Calculated properties

Experiment gives YCu (Pm-3m) a formation enthalpy of -39 kJ/mol. GGA-PBE predicts that CsCl-type YCu has a formation enthalpy of -0.26 eV atom⁻¹.
r²SCAN gives LiCoPdF6 (R3) a formation enthalpy of -2.13 eV atom⁻¹.
rVV10 predicts that HfZrV2N4 (P4/mmm) (remark: doubtful: it includes the strain energy of another functional's geometry) has a formation enthalpy of -1.31 eV atom⁻¹.
GGA-PBE predicts that Li8Ga3 (R-3m) has a formation enthalpy of -0.24 eV atom⁻¹.
r²SCAN predicts that tetragonal scheelite lutetium orthoniobate has a formation enthalpy of -3.42 eV atom⁻¹.
r²SCAN predicts that LaBiOS2 (P4/nmm) has a formation enthalpy of -1.96 eV atom⁻¹.
r²SCAN predicts that K3Au3P2 (R-3m) has a formation enthalpy of -0.58 eV atom⁻¹.
r²SCAN predicts that Na6Te5 (Imm2) has a formation enthalpy of -0.83 eV atom⁻¹.